Computed values

samarium zirconium oxide Sm2Zr3O9 (#2) by r²SCAN (remark: without LO-TO splitting) → top optical phonon 794 cm⁻¹
SrMnSi2O6 (I4/m) by r²SCAN+U → calculated least direct gap 3.91 eV
Ti2TaRu5B2 (P4/mbm) by r²SCAN → volume 13.0 Å³ per atom
In2Ga5As2Sb5 (#44), P replacing As, substituted fraction x = 1/4 by r²SCAN → substitution energy 0.09 eV
KC2N2Br (#12) by PET-MAD-S 1.6 (machine-learned potential) → energy of formation -0.02 eV per atom
silver plutonium bromide Ag5PuBr12 (#12) by r²SCAN+rVV10 → mean Bader basin volume (Ag) 18.3 Å³, mean Bader basin volume (Pu) 19.2 Å³, mean Bader basin volume (Br) 32.8 Å³
cadmium ruthenium telluride CdRuTe4 (#10) by r²SCAN → volume 28.2 Å³ per atom
francium potassium ytterbium iodide Fr2KYbI6 (#225) by HSE → sizes of the largest moments within atomic spheres (Yb) 0.96 μB
Na2UO2(BO3) (#63) by r²SCAN+U → field gradient Vzz (Na) -1.17 ×10²¹ V/m², field gradient's asymmetry (Na) 0.95, quadrupole coupling size (Na) 2.93 MHz, highest NQR line (Na) 1.67 MHz, field gradient Vzz (B) 2.51 ×10²¹ V/m², field gradient's asymmetry (B) 0.06
lithium barium rhenium nitride LiBa2ReN4 (#11), Re vacancy, in the growth limit that most favours this defect by r²SCAN with HSE06 band edges → formation energy with Fermi level at valence band top (charge +3) -1.94 eV, formation energy with Fermi level at valence band top (charge 0) 3.37 eV
intermetallic LaPtCu (#194) by r²SCAN → plasma frequency 4.17 eV, rms Fermi velocity 4.99 ×10⁵ m/s, resistivity times mean free path 16.0 ×10⁻¹⁶ Ω m², lowest plasma frequency 3.97 eV, highest plasma frequency 4.26 eV, resistivity times mean free path along best axis 15.2 ×10⁻¹⁶ Ω m²
La8Sb5Se (#82) by r²SCAN+rVV10 → elastic constant (C16) -0.9 GPa
C36H34O2 (#2) by r²SCAN+rVV10 → energy above hull 159 meV/atom, cohesive energy 5.10 eV/atom, density 1.32 g/cm³
intermetallic Pd3In2Sn3 (#166) by r²SCAN+rVV10+SOC → density of states within about 0.2 eV of the Fermi level 0.337 states/eV per atom
intermetallic MgGa2 (#227), neutral Ga vacancy, cell size N_atoms = 48 by BLYP → density of states within about 0.4 eV of the Fermi level 0.435 states/eV per atom
defect chalcopyrite CdGa2Se4 (I-4) by r²SCAN → bulk modulus 38 GPa [observed: bulk modulus 41.5 GPa (experimental value quoted from Grzechnik et al.)]